[DFT-r2SCAN] Ca2 O6 Rh1 Ti1 in P21/c: net moment = 0.10 μB/atom
[DFT-r2SCAN] Co1 Cu1 Ga2 in P4/mmm: net moment = 0.00 μB/atom
[DFT-r2SCAN] Cu2 Ni3 Ru1 in P3m1: net moment = 0.37 μB/atom
[DFT-r2SCAN] La5AgSn3 in P63/mcm: net moment = 0.22 μB/atom
[DFT-HSE06] L12 FePd3: net moment = 1.14 μB/atom; vs measured: saturation moment per atom 1.09 μB (Cu3Au type, 0 K, ordered state)
[r²SCAN-L] Ag1 Cs2 F4 in Cmce: net moment = 0.14 μB/atom; vs measured: saturation moment per atom 0.1286 μB (saturation magnetization)
[DFT-PBEsol] Au1 Co5 in Cmmm, constrained to the Pd5Au lattice: net moment = 1.52 μB/atom
[DFT-r2SCAN] Ge6 Os7 U4 in Im-3m: net moment = 0.43 μB/atom
[vdW-DF-C09] V2IrNi2Si4 in P3m1, +2% uniaxial strain along [0001]: net moment = 0.16 μB/atom
[DFT-r2SCAN] Au2 O5 Pt2 Zr1 in P-3m1 (remark: the magnetic order is undecided): net moment = 0.02 μB/atom
[DFT-r2SCAN] CoPd4In5 in P4/mmm: net moment = 0.11 μB/atom
[r²SCAN+U] Br4 Cs2 F2 Np1 in C2/m: net moment = 0.33 μB/atom